AgCuIn2Te4 [I-42m] by PET-OMat-S (machine-learned potential) → formation energy from the elements -0.29 eV/atom
tetragonal ZrTaSi₂AsS [P4/nmm, No. 129] by r²SCAN → formation energy from the elements -0.94 eV/atom
orthorhombic Zr₂MnIr₂NiAl₂ [Fmm2, No. 42] by GGA-PBEsol → formation energy from the elements -0.68 eV/atom
cubic NbCo₂Si [Fm3̄m, No. 225] by r²SCAN → formation energy from the elements -0.39 eV/atom
orthorhombic NbFeB₂ [Pnma, No. 62] by r²SCAN → formation energy from the elements -0.60 eV/atom
rhombohedral Lu₆TeS₁₂ [R3̄, No. 148] by GGA-PBEsol → formation energy from the elements -1.56 eV/atom
hexagonal Y₃Mg₃Rh₂Al [P6̄2m, No. 189] by r²SCAN → formation energy from the elements -0.48 eV/atom
monoclinic CsNaZnCl₄ [P2₁/m, No. 11] by r2SCAN+rVV10 → formation energy from the elements -1.93 eV/atom
KAgGeCl6 [F-43m] by vdW-DF → formation energy from the elements -1.31 eV/atom
C14 YOs₂ [P6₃/mmc, No. 194] by vdW-DF-cx → formation energy from the elements -0.30 eV/atom; vs experimental value: formation enthalpy -74.4 kJ/mol (powder, direct synthesis calorimetry at 1473 K)
monoclinic Tl₃Cu₅O₄ [P2₁/c, No. 14] by r2SCAN+U → formation energy from the elements -0.59 eV/atom
monoclinic CuF2 [P21/c] by B3LYP → formation energy from the elements -1.92 eV/atom; vs experimental value: formation enthalpy -539.74 kJ/mol, or -1.8647 eV/atom (298 K)
PbCd5O2(OH)6F4 [P1] by r2SCAN+rVV10 → formation energy from the elements -1.51 eV/atom
Sr4Cu3NiGe2Si2 [Fmm2] by GGA-PBEsol → formation energy from the elements -0.40 eV/atom
orthorhombic Nd₂Co₃Al₉ [Cmcm, No. 63] by GGA-PBEsol → formation energy from the elements -0.53 eV/atom
tetragonal Ta₄GeSi [I422, No. 97] by HSE (remark: doubtful: it includes the strain energy of another functional's geometry) → formation energy from the elements -0.53 eV/atom
tetragonal Sr₆CTeCl₆ [P4/mmm, No. 123] by optB86b-vdW → formation energy from the elements -1.88 eV/atom
cubic Ti₂Fe₂₁B₆ [Fm3̄m, No. 225] by r²SCAN → formation energy from the elements -0.21 eV/atom
orthorhombic Cs₂Sn₂O₃ [Pnma, No. 62] by r²SCAN → formation energy from the elements -1.58 eV/atom
tetragonal Pt₄NiCu₃ [P4/mmm, No. 123] by LDA → formation energy from the elements -0.10 eV/atom
rhombohedral Hg₃SnSeTe₃ [R3m, No. 160] by HSE (remark: doubtful: it includes the strain energy of another functional's geometry) → formation energy from the elements -0.15 eV/atom
Ba4GeAs4 [P-43n] by r2SCAN+rVV10 → formation energy from the elements -1.21 eV/atom
Ag(O2)2F [C2/m] by r2SCAN+rVV10 → formation energy from the elements -0.37 eV/atom
orthorhombic HfZr₂IrAu₂In₃ [Amm2, No. 38] by r²SCAN → formation energy from the elements -0.58 eV/atom